Calculated properties

HSE predicts that Li2InNpO6 [R3, #146] has a computed bandgap energy of 2.84 eV.

LDA predicts that TaAlGe [I4mm, #107] has a computed bandgap energy of 0.00 eV.

r2SCAN0 gives PdNiF6 [R-3] (spins parallel) a computed bandgap energy of 3.79 eV.

HSE predicts that a (11-20) slab of Zr2C [R-3m, #166] (5.0 Å film) has a computed bandgap energy of 0.00 eV.

BEEF-vdW gives the (10-10) surface of In2S [P31m] (5.7 Å film) a computed bandgap energy of 0.51 eV.

GW (G₀W₀@HSE06) predicts that C18H10Cl2O2S2 [P-1, #2] (at 1.5 GPa) has a computed bandgap energy of 3.00 eV. When C18H10Cl2O2S2 (P-1) at ambient pressure is measured, the optical gap is 2.08 eV (295 K, optical spectroscopy).

HSE predicts that MoSnO4 [P213, #198] has a computed bandgap energy of 3.96 eV.

RS-DDH gives LuAuOS [Cmme, #67] a computed bandgap energy of 0.97 eV.

G0W0 with spin-orbit coupling predicts that AlAsO3 [Pnma, #62] has a computed bandgap energy of 5.65 eV.

HSE predicts that Na5Os3O12 [P31m] has a computed bandgap energy of 0.00 eV.

r²SCAN gives L10 PtZn [P4/mmm, #123] a computed bandgap energy of 0.00 eV.

HISS gives Ge6SiC [R3m, #160] (+1% uniaxial strain along [0001], other dimensions held) a computed bandgap energy of 0.00 eV.

r2SCAN+rVV10 predicts that Nb3WSe8 [Cm, #8] has a computed bandgap energy of 0.00 eV.

HISS predicts that AuAgIn3Sn [Pmm2, #25] has a computed bandgap energy of 0.00 eV.

HSE gives Sn(OH)Br [C2/m] a computed bandgap energy of 2.81 eV.

HSE predicts that CuPbAsO4 [P-1, #2] (+1.5% biaxial strain in the (001) plane) has a computed bandgap energy of 3.25 eV.

HSE gives ZrSnSe3S [Pmn21] a computed bandgap energy of 0.51 eV.

HSE gives Sr2CoRuO6 [C2/m, #12] a computed bandgap energy of 2.16 eV.

N12-SX predicts that MgGeSe2 [P-3m1, #164] has a computed bandgap energy of 1.36 eV.

HSE predicts that NaLaIn2Br6 [R3] has a computed bandgap energy of 4.06 eV.

r²SCAN predicts that CrTiNb8O7 [P4/mmm] has a computed bandgap energy of 0.00 eV.

r2SCAN+rVV10 predicts that LaAs3S6 [P21/m] has a computed bandgap energy of 0.91 eV.

HSE gives Pd5SnAs [P4/mmm] a computed bandgap energy of 0.00 eV.

HSE gives Ag3SnTe3 [R-3, #148] a computed bandgap energy of 0.00 eV.